Mo (Im-3m, 2 atoms per cell, powder, 298 K, X-ray diffraction) by measurement -> unit cell volume 31.17 Å³
Rb2ZnCl4 (Pnma, 28 atoms per cell, diffraction) by measurement -> unit cell volume 845.8 Å³
Sr2NiO2Cu2S2 (tetragonal Sr2Mn3Sb2O2 type, I4/mmm, Z = 2, neutron powder diffraction) by measurement -> unit cell volume 278.6 Å³
ZnPd5Se (P4/mmm, Z = 1, single crystal, 100 K, single-crystal synchrotron X-ray diffraction) by measurement -> unit cell volume 107.1 Å³
PbSe (cubic, Fm-3m, Z = 4) by measurement -> unit cell volume 229.4 Å³
V3Sb (Pm-3n, Z = 2, polycrystal, powder X-ray diffraction) by measurement -> unit cell volume 120.4 Å³
Ca3H2Pb (Cmcm, 24 atoms per cell, 296 K, diffraction) by measurement -> unit cell volume 538.7 Å³
CePt5 (P6/mmm, Z = 1, diffraction) by measurement -> unit cell volume 109.2 Å³
Na3As (Na3As type, P63/mmc, 8 atoms per cell) by measurement -> unit cell volume 201.5 Å³
Dy4Ir7Ge6 (U4Re7Si6 type, Im-3m, 34 atoms per cell) by measurement -> unit cell volume 576.3 Å³
YCo5 (CaCu5 type, P6/mmm, Z = 1, powder, 293 K, graphical interpolation, not corrected for refraction, X-ray diffraction) by measurement -> unit cell volume 84.28 Å³
TiRh3 (AuCu3 type, Pm-3m, Z = 1, alloys with 73 to 80 at.% Rh) by measurement -> unit cell volume 55.87 Å³
Tb3BWO9 (hexagonal, P63, 28 atoms per cell, 300 K, powder XRD) by measurement -> unit cell volume 338.5 Å³
C12H10Br2CdN2 (P-1, Z = 1, 295 K, diffraction) by measurement -> unit cell volume 321 Å³
KH2PO4 (tetragonal, I-42d, 32 atoms per cell, X-ray diffraction) by measurement -> unit cell volume 384.8 Å³
InBi (P4/nmm, Z = 2, 300 K, quoted from Kubiak and Janczak) by measurement -> unit cell volume 120 Å³
Na2Te3Mo3O16 (C2, Z = 2, 293 K, diffraction) by measurement -> unit cell volume 675.3 Å³
Sc2CdSe4 (Fd-3m, Z = 8, experimental value from ICSD) by measurement -> unit cell volume 1408 Å³
BaGdAuSe3 (Cmcm, 24 atoms per cell, diffraction) by measurement -> unit cell volume 630 Å³
CsMg2P3O10 (Pbcn, Z = 4, 293 K, diffraction) by measurement -> unit cell volume 941.9 Å³
C21H19N3O4 (P1, 47 atoms per cell, 113 K, diffraction) by measurement -> unit cell volume 452.1 Å³
GdAl3B4O12 (R32, hexagonal axes, 60 atoms per cell, diffraction) by measurement -> unit cell volume 543.7 Å³
Yb3Pt4 (R-3, hexagonal axes, Z = 6, diffraction) by measurement -> unit cell volume 809.7 Å³
TbCo2Ge2 (I4/mmm, 10 atoms per cell, diffraction) by measurement -> unit cell volume 160 Å³
Yb3PbO (Pm-3m, Z = 1, diffraction) by measurement -> unit cell volume 114.7 Å³
Ba2GdC2O6F3 (Pbcn, Z = 4, diffraction) by measurement -> unit cell volume 787.6 Å³
Zr2Ni21B6 (Fm-3m, 116 atoms per cell, diffraction) by measurement -> unit cell volume 1200 Å³
UGeSe (I4/mmm, Z = 4, diffraction) by measurement -> unit cell volume 262.4 Å³
ErAl3 (AuCu3 I type (L1_2), Pm-3m, 4 atoms per cell) by measurement -> unit cell volume 74.88 Å³
Zr2Ga (CuAl2 type, I4/mcm, Z = 4) by measurement -> unit cell volume 245.2 Å³
PuOs2 (MgZn2 type, P63/mmc, Z = 4) by measurement -> unit cell volume 212.9 Å³
C11H12N2O5 (P1, 30 atoms per cell, 150 K, diffraction) by measurement -> unit cell volume 287.8 Å³